DFT results

film of tetragonal NbRu(110) on tetragonal yttrium disilicide (103) by r2SCAN+rVV10 => ideal work of separation (W_sep) 3.43 J m-2, closest atomic contact across the interface 2.30 angstrom, interfacial contact potential 0.220 eV
intermetallic SrMgAuSn2 (space group No. 119) by r²SCAN => per-atom electron population of the occupied Au(5d) states 9.7, centre of gravity of the occupied Au 5d states with respect to the Fermi energy -4.83 eV, per-atom electron population of the occupied Sn(5s) states 1.6, centre of gravity of the occupied Sn 5s states with respect to the Fermi energy -7.70 eV, per-atom electron population of the occupied Sn(5p) states 3.6, centre of gravity of the occupied Sn 5p states with respect to the Fermi energy -2.63 eV
Rb3Bi2NpTe6 (space group C2/m) by r2SCAN+rVV10 shifted to the HSE06 gap => theoretical absorption edge offset above E_g 0.36 eV, direct optical absorption onset E_onset at 10 μm⁻¹ 2.79 eV, direct absorption coefficient at 589 nm 0.00 per μm, limiting efficiency of a 0.5-micrometre-thick solar cell based on the direct absorption spectrum 9.6 %
lead indium iodide (PbIn2I8) (space group No. 12) by r2SCAN+rVV10 => hole effective mass along the b axis 1.2 m_0, hole effective mass along [10−1] 1.9 m_0, effective hole mass along a direction tilted 24° from the normal to the a–b plane 2.6 m_0
corundum (aluminum oxide), nearest-neighbor F_O–Zr_Al pair by r²SCAN => ΔE relative to the closest pair (lowest found, q = +2, d = 3.22 Å) -0.09 eV, ΔE relative to the closest pair (lowest found, q = +2, d = 3.43 Å) -0.09 eV, ΔE relative to the closest pair (lowest found, q = +2, d = 3.56 Å) -0.13 eV, ΔE relative to the closest pair (lowest found, q = +2, d = 3.86 Å) -0.15 eV, ΔE relative to the closest pair (lowest found, q = +2, d = 4.16 Å) -0.20 eV, ΔE relative to the closest pair (lowest found, q = +2, d = 4.33 Å) -0.17 eV
potassium calcium cadmium antimonide (K2CaCdSb2) (space group No. 115), +2.4% uniaxial strain along [100], other dimensions held by HSE => min. optical phonon freq. at Γ (imag. as negative) 69.64 cm⁻¹
scandium tin nitride (Sc2SnN) (space group No. 166) by r²SCAN => unscreened Drude plasma energy 3.97 eV, lowest principal unscreened plasma frequency 2.12 eV, lowest plasmon energy 13.84 eV, plasmonic quality factor −ε_1/ε_2 at 633 nm 0.20, solar-weighted absorptance of an optically thick sample 45 %
titanium silver carbide (Ti2Ag2C) (space group No. 166) by GGA-PBEsol => ρλ perpendicular to the c-axis 23.97 10⁻¹⁶ Ω m², ρλ figure of merit for c-axis transport 22.16 10⁻¹⁶ Ω m², ν_VRH 0.295, v_L (polycrystal) 5.379 km s⁻¹, polycrystalline transverse sound velocity 2.900 km s⁻¹, Debye temperature from elastic constants 396.2 K
C32H37BrO5 (space group P1) by r2SCAN+rVV10 => Br-site V_zz 73.6 ×10²¹ V/m², electric field gradient asymmetry η at the bromine nucleus 0.13, magnitude of e²qQ/h at the Br site 549 MHz, highest ν_NQR(Br) 275 MHz
K2Li2NpTe4 (space group C2/m) by r2SCAN+rVV10 => E_coh 3.47 eV per atom, density 4.90 g/cc, SOC-corrected formation energy -1.238 eV per atom
intermetallic Pd2Pt (space group No. 139) by r²SCAN => electronic density of states at the Fermi level N(E_F) 1.36 per eV per atom
scandium tin fluoride (ScSnF7) (space group No. 4) by r²SCAN => low-frequency dielectric constant 8.2
intermetallic Pd7Cd (space group No. 225), +1.2% uniaxial strain along [110] by GGA-PBEsol (remark: without LO-TO splitting) => highest-frequency Γ mode without LO–TO splitting 229 cm⁻¹
CaCrF6 (space group Fm-3m) by r2SCAN+U => V/N 16.9 Å^3/atom; vs experiment: CaCrF6 (R-3): volume = 14.54 Å³/atom (diffraction)
intermetallic Sc2Zr (space group No. 12) by r²SCAN => ħω_p 2.46 eV, rms electron group velocity at E_F 2.65 ×10⁵ m/s, ρ_0 × λ 22.8 ×10⁻¹⁶ Ω m², lowest Drude plasma frequency 2.05 eV, Drude plasma energy (maximum over directions) 2.94 eV, best-axis ρλ 15.6 ×10⁻¹⁶ Ω m²
Co2Pd4Ni3 (space group C2/m) by BEEF-vdW => theoretical electronic band gap 0.00 eV
ε-titanium monoxide, -1.5% biaxial strain in the (0001) plane by r2SCAN+rVV10 => electronic density of states near the Fermi level (within about 0.2 eV) 0.096 states/eV per atom
intermetallic Tb3Tl5 (space group No. 63) by r²SCAN => intensity reflection coefficient at 450 nm 57 %, intensity reflection coefficient at 550 nm 58 %, intensity reflection coefficient at 633 nm 61 %, intensity reflection coefficient at 650 nm 61 %
α-dysprosium(III) sulfide by r²SCAN (remark: 4f levels left out) => distance to the convex hull 13 meV atom⁻¹, density 6.52 g/cc; vs experiment: density = 6.55 g/cm³ (orthorhombic)
Ni(ClO3)2 (nickel chlorate) (space group No. 14) by HSE => Λ_50 at 300 K (phonon BTE, HSE06) 13.4 nm, four-phonon scattering rate normalized to the total rate for heat-carrying phonons at 300 K (BTE at the HSE06 level) 28.0 %
cubic zirconium tungstate (space group No. 198), V_O, site 4a at 0.48 0.48 0.48 by r2SCAN with HSE06 band edges (remark: further charges may be stable) => PL band width W(300 K) for hole capture by the +1 state 0.82 eV
CsTeF5 (space group Pnma) by r²SCAN => valence-band separation E_v1 − E_v2 0.00 eV
intermetallic Nb6PdRh (space group No. 200) by HSE => theoretical electronic band gap 0.00 eV
intermetallic NdCdGa (space group No. 189), holes by r2SCAN with spin–orbit coupling (remark: The undoped crystal's own electrons and holes change the coefficient by 10 μV/K or more up to 10²⁰ per cm³ at 300 K, up to 10²¹ at 600 K and up to 10²¹ at 900 K, and the second set's often at heavier doping and lower temperature too. Those values, of which some even have their sign reversed, hang on the overlap, and on giving electrons and holes the same relaxation time. r2SCAN can close a real gap. In the DFT code and without spin-orbit coupling, HSE06 gives these bands no gap) => peak thermoelectric power factor per relaxation time at 300 K 4.6 ×10¹⁰ W/(m K² s), peak thermoelectric power factor per relaxation time at 600 K 8.6 ×10¹⁰ W/(m K² s), peak thermoelectric power factor per relaxation time at 900 K 7.7 ×10¹⁰ W/(m K² s)